DFT results

monoclinic Y₃Pd₂Au (P2₁/m, no. 11) was studied in r²SCAN, where its unscreened Drude ħω_p equals 3.00 eV, its unscreened plasma energy (minimum over polarisation directions) equals 2.48 eV, its energy of the lowest plasmon mode equals 11.78 eV, its plasmonic FOM (−Re ε/Im ε) at 633 nm equals 0.33, its solar absorptance of an opaque sample equals 41 % and its T_vis of a 10 nm film equals 36 %. trigonal MgMnTeO₆ (P312, no. 149) was studied in r²SCAN+U, where its pressure shift rate of the highest-frequency vibrational mode equals 4.2 cm-1/GPa, its γ_i of the highest-frequency mode equals 0.76, its lowest mode Grüneisen parameter γ_i, excluding modes below 50 cm-1 equals -0.34 and its elastic bulk modulus equals 126 GPa. orthorhombic potassium plumbate (Cmc2₁, no. 36) was studied in r²SCANh (remark: without LO-TO splitting), where its highest Γ-point phonon frequency equals 612 cm⁻¹. Within HSE06+SOC, valence-band holes in monoclinic Re₄Si₇ (Cm, no. 8) is found to have a Seebeck coefficient at room temperature and a carrier concentration of 1e+18 cm⁻³ of 377 uV/K, a Seebeck coefficient at room temperature and a carrier concentration of 1e+19 cm⁻³ of 202 uV/K, a Seebeck coefficient at room temperature and a carrier concentration of 1e+20 cm⁻³ of 87 uV/K and a Seebeck coefficient at room temperature and a carrier concentration of 1e+21 cm⁻³ of 26 uV/K. Within r²SCAN, tetragonal Sr₂Rh₄GaSn₃ (P-4m2, no. 115) is found to have a plasma frequency of 3.88 eV, an RMS Fermi velocity of 4.98 ×10⁵ m/s, a resistivity–mean free path product (ρλ) of 17.1 ×10⁻¹⁶ Ω m², a min. plasma freq. of 2.97 eV, a maximum Drude plasma frequency of 4.26 eV and a ρλ product along the best axis of 13.9 ×10⁻¹⁶ Ω m². tetragonal FeCu₃ (P4/mmm, no. 123) was studied in vdW-DF-cx (remark: doubtful: it includes the strain energy of another functional's geometry), where its enthalpy of formation equals 0.21 eV atom⁻¹. Ba3Mn2PtO9 (R-3m) was studied in HSE, where its magnitude of the largest Mn magnetic moment within atomic spheres equals 2.63 μ_B. Within HSE, the (10-11) surface of trigonal Cu₂SnP₂ (P-3m1, no. 164) (5.9 Å film) is found to have an E_vac − E_F of 4.87 eV. The (010) surface of monoclinic HfZrCoSi₂ (C2/m, no. 12) (5.8 Å film) was studied in BEEF-vdW, where its density of states N(E) averaged over approximately E_F ± 0.2 eV equals 0.973 states/eV per atom. Within r²SCAN, hexagonal DyAuSn (P6₃mc, no. 186) is found to have a number of 5p electrons per tin atom in filled states of 3.2 and an E_F-referenced center of mass of the occupied Sn 5p partial DOS of -3.30 eV. orthorhombic Fe₂CoB₂ (Immm, no. 71) (at 10 GPa) was studied in N12, where its density of states N(E) averaged over approximately E_F ± 0.2 eV equals 0.801 states/eV per atom, its near-E_F spin polarization equals -29.86 % and its maximum spin magnetic moment on a single atom equals 1.487 μ_B. Within r²SCAN+U, orthorhombic Sr₄CoFeO₈ (Cmmm, no. 65) is found to have a magnetic moment at the Co site of 2.80 μ_B and a magnetic moment at the Fe site of 3.04 μ_B. Within r²SCAN, monoclinic PdZn (C2/m, no. 12) is found to have a Zn quadrupolar coupling constant C_Q (absolute value) of 8.13 MHz and a highest NQR transition frequency for Zn of 2.43 MHz. Within r²SCAN+SOC, hexagonal mercuric sulfide (P6₃/m, no. 176) (remark: The undoped crystal's own electrons and holes change the coefficient by 10 μV/K or more up to 10¹⁸ per cm³ at 300 K, up to 10¹⁹ at 600 K and up to 10²⁰ at 900 K, and the second set's often at heavier doping and lower temperature too. Those values, of which some even have their sign reversed, hang on the gap, and on giving electrons and holes the same relaxation time. r2SCAN usually makes a gap too narrow. HSE06 gives these bands a gap of 0.67 eV) is found to have a S_undoped(300 K) with DOS scattering of -186 uV/K, a S_undoped(600 K) with DOS scattering of -110 uV/K and a S_undoped(900 K) with DOS scattering of -87 uV/K. Within r²SCANh, cubic NbRhSn (F-43m, no. 216) (-0.75% uniaxial strain along [111]) is found to have a theoretical band-gap energy of 1.35 eV. FeAuO4 (I41md) (at 600 K) was studied in r²SCAN+U, where its 50% thermal conductivity accumulation frequency equals 76 cm⁻¹ and its 90% thermal conductivity accumulation frequency equals 158 cm⁻¹. Within r²SCAN, Mn5Fe5Si2C2 (Cmcm) is found to have an enthalpy of formation of -0.14 eV atom⁻¹. Within r²SCAN, cubic Sr₃Al₂Si₃O₁₂ (Ia-3d, no. 230) is found to have a magnetic moment of 0.00 Bohr magnetons per atom. cubic barium telluride (Pm-3m, no. 221) (at 1.5 GPa) was studied in WC, where its V/N equals 35.0 Å³ per atom. In experiments on BaTe (Fm-3m) at ambient pressure, the volume is 42.62 Å³/atom (diffraction). Within HSE, the (101) surface of marcasite-type FeSe2 (Pnnm) (ending in Se over Fe, from the bulk band edges) is found to have a surface electron affinity χ of 3.77 eV. amorphous Zn78Si22 oxide was studied in r²SCAN+rVV10 (remark: a learned potential made the glass), where its average Born effective charge of O equals -1.89 e, its average Born effective charge of Si equals 3.15 e and its average Born effective charge of Zn equals 2.07 e. Within r²SCAN, La3SnTe2 (Immm) is found to have a ħω_p,a of 3.0 eV, a plasma frequency along the b axis of 3.3 eV and a plasma energy along the c axis of 3.2 eV. The (10-1) surface of triclinic ordered W₀.₅Mo₀.₅O₂ (P-1, no. 2) was studied in r²SCAN, where its E_vac − E_F equals 4.01 eV. Cu5NiGa2S8 (P-42m) was studied in r²SCAN, where its plasma energy (minimum over polarisation directions) equals 0.98 eV, its second-highest principal plasma energy divided by the highest equals 1, its solar-weighted absorptance of a planar surface equals 62 %, its light transmittance τ_v of a layer of thickness 200 nm under daylight illumination equals 7 %, its plasmonic FOM (−Re ε/Im ε) at 555 nm equals 0.00 and its 555 nm reflectivity equals 11 %. The (0001) surface of rhombohedral Y₃ScAl₈ (R3m, no. 160) (top layer Y, then Al, Y, 3 Al and Sc) was studied in r²SCAN, where its E_vac − E_F equals 3.24 eV. orthorhombic Sr₄RhGa₃ (Pmm2, no. 25) was studied in r²SCAN, where its imaginary dielectric function ε_2 (interband only) at 0.5 eV equals 37, its imaginary dielectric function ε_2 (interband only) at 0.75 eV equals 34, its imaginary dielectric function ε_2 (interband only) at 1 eV equals 29, its imaginary dielectric function ε_2 (interband only) at 1.25 eV equals 15, its imaginary dielectric function ε_2 (interband only) at 1.5 eV equals 17 and its imaginary dielectric function ε_2 (interband only) at 2 eV equals 13. Within r²SCAN, tetragonal MnAu₇ (I4/mmm, no. 139) is found to have a DOS at the Fermi level of 0.28 per eV per atom. triclinic Sc₄Hf₃O₁₂ (P-1, no. 2) was studied in r²SCAN, where its K_0 equals 197 GPa. YTeO4F (C2/m) was studied in r²SCAN, where its frequency of the highest phonon mode equals 919 cm⁻¹, its highest zone-center longitudinal optical phonon frequency equals 919 cm⁻¹, its average phonon frequency equals 336 cm⁻¹, its Debye characteristic temperature from the first moment of the phonon spectrum equals 644 K, its width of the largest phonon bandgap equals 272 cm⁻¹ and its E_ZPE equals 62.4 meV atom⁻¹. Within r²SCAN, tetragonal LaOF (P4/nmm) is found to have an elastic stiffness constant C11 of 187 GPa, an elastic stiffness constant C12 of 95.8 GPa, an elastic stiffness constant C13 of 68.6 GPa, an elastic stiffness constant C33 of 193 GPa, an elastic stiffness constant C44 of 40.6 GPa and an elastic stiffness constant C66 of 76.0 GPa. Within r²SCAN, rhombohedral La₃PdO₆ (R-3, no. 148) is found to have a K_0 of 134 GPa. Within r²SCAN+rVV10, the (011) surface of triclinic C₂H₈Br₃CuNO (P-1, no. 2) (top layer 2 H, then 2 H and C) is found to have an E_surf of 0.16 J/m².